{"formula": "As₂Te₂Se", "sg": "R3̄m, no. 166", "xc": "r2SCAN+rVV10 and r2SCAN", "average electronic dielectric constant": 33.92}
{"formula": "Ti₃SrBa₂O₉", "sg": "Cmm2, no. 35", "xc": "r2SCAN", "average electronic dielectric constant": 5.50}
{"formula": "spinel In₅CuS₈", "xc": "r2SCAN", "average electronic dielectric constant": 7.49}
{"formula": "Au₂B₂SeS₃", "sg": "C2, no. 5", "xc": "r2SCAN", "average electronic dielectric constant": 9.44}
{"formula": "beta-SnS", "sg": "Cmcm, no. 63", "xc": "r2SCAN+rVV10 and r2SCAN", "average electronic dielectric constant": 16.59, "measured": "SnS (Pnma): electronic permittivity = 14 (single crystal, along c, 300 K, oscillator fit to polarised far-infrared reflectivity)"}
{"formula": "chalcopyrite InAgSe₂", "xc": "r2SCAN", "average electronic dielectric constant": 8.50, "average static dielectric constant": 11.4, "mean polar optical phonon energy [meV]": 23, "average phonon energy [meV]": 15, "measured": "electronic permittivity = 7.2 (298 K), static permittivity = 10.73 (along c, 300 K, infrared reflectivity)"}